formula, source, volume of the unit cell [Å³]
"K3As (D0_18, P63/mmc, Z = 2)", experimental, 295.7
"Tl5Te3 (I-4, Z = 4, diffraction)", experimental, 1005
"Pu (δ, fcc, Fm-3m, 4 atoms per cell)", experimental, 99.71
"V3SiP5O19 (P63, Z = 4, diffraction)", experimental, 1352
"CuCrO2 (delafossite, R-3m, hexagonal axes, 12 atoms per cell)", experimental, 131.3
"Mg2H4Ru (Cmcm, 28 atoms per cell, diffraction)", experimental, 280.1
"LaScO3 (Pnma, Z = 4, diffraction)", experimental, 266.3
"Ni3Te2MoO10 (P212121, Z = 4, 293 K, diffraction)", experimental, 884.1
"Sr (fcc, Fm-3m, 4 atoms per cell, 298 K)", experimental, 225.5
"Ta6Ni16Si7 (Th6Mn23 type (G phase), Fm-3m, Z = 4)", experimental, 1411
"Ti2PTe2 (3R-Ta2CS2 type, R-3m, hexagonal axes, 15 atoms per cell, hexagonal setting, powder X-ray diffraction)", experimental, 326.8
"Li3PO4 (Pnma, 32 atoms per cell, diffraction)", experimental, 302.7
"SrSmCuS3 (Pnma, 24 atoms per cell, powder XRD)", experimental, 537.6
"NdNi2B2C (I4/mmm, 12 atoms per cell, diffraction)", experimental, 137.2
"Ba4Ge20Au3 (Pm-3n, 54 atoms per cell, diffraction)", experimental, 1259
"Te5O4F22 (I41/a, 124 atoms per cell, diffraction)", experimental, 1960